r²SCAN gives tetragonal V₃S (No. 133) a volume of 12.4 Å³/atom. Experimentally, V3S (I-42m) has a volume of 12.86 Å³/atom (diffraction).

HSE predicts that triclinic AgBaF₅ (No. 2) has a theoretical band-gap energy of 2.98 eV.

r²SCAN gives orthorhombic Cr₂VSi₆ (No. 21) a modulus of rigidity of 171 GPa, a tensile modulus of 401 GPa, a Poisson's ratio σ of 0.17, a density ρ of 5.01 g/cm³, a bulk modulus of 202 GPa and an AU of 0.02.

r²SCAN predicts that rhombohedral Zr₄C₃N (No. 166) has a single-crystal elastic constant C11 of 479 GPa, a single-crystal elastic constant C12 of 118 GPa, a single-crystal elastic constant C13 of 118 GPa, a single-crystal elastic constant C33 of 469 GPa, a single-crystal elastic constant C44 of 183 GPa and a single-crystal elastic constant C14 of -1.7 GPa.

r²SCAN gives monoclinic Au₂Ir₃La₆ (No. 12) an absorptive part of the interband relative permittivity at 3 eV of 12 and an absorptive part of the interband relative permittivity at 5 eV of 6.8.

HSE06 with spin–orbit coupling predicts that orthorhombic BaTe₂ (barium ditelluride) (No. 62) has an intrinsic carrier conc. (T = 600 K) of 9.1e+16 cm^-3 and an intrinsic carrier conc. (T = 900 K) of 2.1e+18 cm^-3.

r²SCAN predicts that hexagonal V₂CS (No. 194) has a single-crystal elastic constant C11 of 281 GPa, a single-crystal elastic constant C12 of 70.4 GPa, a single-crystal elastic constant C13 of 125 GPa, a single-crystal elastic constant C33 of 312 GPa and a single-crystal elastic constant C44 of 131 GPa.

r²SCAN gives tetragonal Cu₄Si (No. 87) a wavelength of the reflectance dip of 530 nm and a reflectance R(λ_dip) of 48 %.

HSE06 with spin–orbit coupling predicts that n-type carriers in orthorhombic BaTe₂O₆ (No. 63) has a thermoelectric power at 600 K and a carrier density of 1e+18 cm⁻³ of -603 μV K⁻¹, a thermoelectric power at 600 K and a carrier density of 1e+19 cm⁻³ of -405 μV K⁻¹, a thermoelectric power at 600 K and a carrier density of 1e+20 cm⁻³ of -215 μV K⁻¹ and a thermoelectric power at 600 K and a carrier density of 1e+21 cm⁻³ of -70 μV K⁻¹.

r2SCAN+rVV10 predicts that an orthorhombic cesium lead bromide(010) slab (No. 62) has a γ_surf of 0.23 J/m².

r2SCAN+rVV10 shifted to the HSE06 gap predicts that triclinic C₁₈H₃₂CdN₆O₆S₂ (No. 2) has a refractive index in the long-wavelength limit of 1.71, an ion-clamped dielectric constant of 2.94, an index of refraction n for 589 nm light of 1.75, an optical birefringence (λ → ∞) of 0.205, a birefringence value (Δn) at λ = 589 nm of 0.238 and an Abbe number Vd of 28.

HSE06 with spin–orbit coupling gives holes in Rb2TeI6 (Fm-3m) a thermoelectric power at 900 K and a carrier density of 1e+18 cm⁻³ of 740 μV K⁻¹, a thermoelectric power at 900 K and a carrier density of 1e+19 cm⁻³ of 544 μV K⁻¹, a thermoelectric power at 900 K and a carrier density of 1e+20 cm⁻³ of 345 μV K⁻¹ and a thermoelectric power at 900 K and a carrier density of 1e+21 cm⁻³ of 147 μV K⁻¹.

HSE predicts that LuScAl2O6 (P21/m) has a theoretical min. direct gap of 6.90 eV.

GGA-PBEsol predicts that ScSI (Pmmn) has a formation enthalpy of -1.67 eV per atom.

GGA-PBEsol gives chalcopyrite CuBSe2 (I-42d) (-1.5% biaxial strain in the (001) plane) a me* of 0.43 m₀.

r2SCAN+rVV10 predicts that GaSb(110) (F4̄3m)/OsAl₂(001) (I4/mmm), lattice match 3 has a W_sep of 1.53 J/m², a minimum atom–atom distance between film and substrate of 2.49 angstrom and an interface dipole (ID) of 1.32 eV.

r2SCAN+rVV10 with HSE06 band edges gives CrN(100) (Fm3̄m) covered by Al₄CO₄(010) (Cmc2₁) a VBO (Al₄CO₄ relative to CrN) of -2.66 eV and a CBO (Al₄CO₄ relative to CrN) of 0.93 eV.

r²SCAN predicts that cubic In₃Ho (No. 221) has a Re εr at 633 nm wavelength of -15 and an ε2 at 633 nm of 33.

GGA-PBEsol predicts that orthorhombic MnSr₂O₃ (No. 71) (+1% uniaxial strain along [010]) (remark: without LO-TO splitting) has a highest optical phonon frequency at Γ of 519 cm⁻¹.

r2SCAN+rVV10 gives triclinic C₁₇H₁₂ClNO (No. 2) a distance to the convex hull of 216 meV/atom, an atomisation energy per atom of 5.33 eV per atom and a density ρ of 1.45 g/cm³.

r²SCAN gives MnPd4Te (C2/m) a shortest Pd–Te bond length of 2.76 angstrom and a shortest Mn–Pd bond length of 2.77 angstrom.

r²SCAN predicts that orthorhombic Zn₂AuZr (No. 63) has a volume of 16.9 Å³/atom.

r²SCAN predicts that La2Ni2SbP (P-6m2) has a compression modulus of 97 GPa.

r2SCAN, for the best-conducting or the mean polarisation predicts that trigonal MgY₂S₃ (No. 164) has a lowest plasmon energy for the most conductive or the average polarisation of 2.76 eV.